NdB6 in Pm-3m was studied in r2SCAN0, where its isotropic shear modulus equals 118 GPa, its polycrystalline elastic modulus E equals 292 GPa, its Poisson's ratio (polycrystalline average) equals 0.240, its second-order elastic constant C11 equals 501 GPa, its second-order elastic constant C12 equals 29.9 GPa and its second-order elastic constant C13 equals 29.9 GPa. Experimentally, it has a C11 of 469 GPa (single crystal, 200 K, ultrasonic) and a C12 of 73 GPa (single crystal, 200 K, ultrasonic).

Within MS2, body-centered cubic Nb is found to have an isotropic shear modulus of 25.1 GPa, a polycrystalline elastic modulus E of 71.8 GPa, a Poisson's ratio (polycrystalline average) of 0.433, a second-order elastic constant C11 of 256 GPa, a second-order elastic constant C12 of 141 GPa and a second-order elastic constant C13 of 141 GPa. In the lab, it shows a shear modulus of 37.5 GPa (bcc, polycrystal, 298 K), a Young's modulus of 103.4 GPa (bcc), a Poisson's ratio of 0.38 (annealed), a C11 of 247 GPa (single crystal, 300 K) and a C12 of 133.19 GPa (bcc, single crystal).

B2 NiTi was studied in r²SCAN, where its isotropic shear modulus equals 34.5 GPa, its polycrystalline elastic modulus E equals 97.1 GPa, its Poisson's ratio (polycrystalline average) equals 0.407, its second-order elastic constant C11 equals 204 GPa, its second-order elastic constant C12 equals 160 GPa and its second-order elastic constant C13 equals 160 GPa. When it is measured, the Young's modulus is 83 GPa (austenite, approximate), the Poisson's ratio is 0.33 (austenite, typical value for wire), the C11 is 180 GPa (B2) and the C12 is 150 GPa (B2). When NiTi (phase not stated) is measured, the shear modulus is 27 GPa (parent (austenite) phase).

cyanospinel K₂CdC₄N₄ was studied in BEEF-vdW, where its isotropic shear modulus equals 2.53 GPa, its polycrystalline elastic modulus E equals 7.20 GPa, its Poisson's ratio (polycrystalline average) equals 0.426, its second-order elastic constant C11 equals 20.5 GPa, its second-order elastic constant C12 equals 13.9 GPa and its second-order elastic constant C13 equals 13.9 GPa.

K2NiF4-type RuSr₂O₄ was studied in SCAN, where its isotropic shear modulus equals 80.3 GPa, its polycrystalline elastic modulus E equals 205 GPa, its Poisson's ratio (polycrystalline average) equals 0.278, its second-order elastic constant C11 equals 321 GPa, its second-order elastic constant C12 equals 66.2 GPa and its second-order elastic constant C13 equals 84.8 GPa. When it is measured, the shear modulus is 66.8 GPa (a Voigt average, at room temperature, from the elastic constants, on a single crystal), the C11 is 232 GPa (single crystal, 300 K, resonant ultrasound spectroscopy), the C12 is 106 GPa (single crystal, 300 K, resonant ultrasound spectroscopy) and the C13 is 71 GPa (300 K, resonant ultrasound spectroscopy).

B2 MgAg in Pm-3m was studied in OFR2, where its isotropic shear modulus equals 31.9 GPa, its polycrystalline elastic modulus E equals 83.9 GPa, its Poisson's ratio (polycrystalline average) equals 0.315, its second-order elastic constant C11 equals 93.2 GPa, its second-order elastic constant C12 equals 66.5 GPa and its second-order elastic constant C13 equals 66.5 GPa. In the lab, it shows a C11 of 84 GPa (B2, single crystal, 298 K) and a C12 of 56 GPa (B2, single crystal, 298 K).

hcp Os was studied in vdW-DF2, where its isotropic shear modulus equals 210 GPa, its polycrystalline elastic modulus E equals 517 GPa, its Poisson's ratio (polycrystalline average) equals 0.232, its second-order elastic constant C11 equals 590 GPa, its second-order elastic constant C12 equals 176 GPa and its second-order elastic constant C13 equals 177 GPa. As measured, it has a shear modulus of 275.2 GPa (single crystal, Hill average of measured single-crystal constants), a Young's modulus of 620 GPa (hexagonal, 298 K), a Poisson's ratio of 0.25 (hcp), a C11 of 749.5 GPa (single crystal, 300 K), a C12 of 229.9 GPa (single crystal, 300 K) and a C13 of 217.8 GPa (single crystal, 300 K).

Sn₃Ce in Pm3̄m was studied in vdW-DF3-opt2, where its isotropic shear modulus equals 34.8 GPa, its polycrystalline elastic modulus E equals 87.9 GPa, its Poisson's ratio (polycrystalline average) equals 0.264, its second-order elastic constant C11 equals 93.1 GPa, its second-order elastic constant C12 equals 46.6 GPa and its second-order elastic constant C13 equals 46.6 GPa. When Sn3Ce (Pm-3m) is measured, the Young's modulus is 69 GPa (nanoindentation) and the C11 is 81 GPa.

Within vdW-DF3-opt2, brucite MgO₂H₂ in P3̄m1 is found to have an isotropic shear modulus of 41.2 GPa, a polycrystalline elastic modulus E of 98.7 GPa, a Poisson's ratio (polycrystalline average) of 0.197, a second-order elastic constant C11 of 163 GPa, a second-order elastic constant C12 of 46.0 GPa and a second-order elastic constant C13 of 13.9 GPa. When it is measured, the shear modulus is 33.4 GPa (Brillouin elastic constants), the C11 is 156.7 GPa (brucite, trigonal, single crystal, 300 K, Brillouin scattering), the C12 is 44.4 GPa (brucite (CdI2-type, trigonal), single crystal, 300 K, Brillouin spectroscopy) and the C13 is 12 GPa (brucite, trigonal, single crystal, 300 K, Brillouin scattering).

Ca3Ga3TaSi2O14 in P321 was studied in r2SCAN+D3, where its isotropic shear modulus equals 43.0 GPa, its polycrystalline elastic modulus E equals 115 GPa, its Poisson's ratio (polycrystalline average) equals 0.335, its second-order elastic constant C11 equals 164 GPa, its second-order elastic constant C12 equals 80.7 GPa and its second-order elastic constant C13 equals 83.1 GPa. Measurements on Ca3Ga3TaSi2O14 (P321) find a C11 of 156.3 GPa (impedance and pulse-echo), a C12 of 74.6 GPa (296 K, at constant electric field) and a C13 of 70.6 GPa (4.2 K, ultrasonic pulse-echo).

rock-salt BaS in Fm-3m was studied in GGA-PBE, where its isotropic shear modulus equals 24.4 GPa, its polycrystalline elastic modulus E equals 61.3 GPa, its Poisson's ratio (polycrystalline average) equals 0.255, its second-order elastic constant C11 equals 89.9 GPa, its second-order elastic constant C12 equals 17.7 GPa and its second-order elastic constant C13 equals 17.7 GPa.

Within vdW-DF-cx, kagome Bi₅Ti₃Cs is found to have an isotropic shear modulus of 18.2 GPa, a polycrystalline elastic modulus E of 45.7 GPa, a Poisson's ratio (polycrystalline average) of 0.257, a second-order elastic constant C11 of 91.5 GPa, a second-order elastic constant C12 of 38.6 GPa and a second-order elastic constant C13 of 15.2 GPa.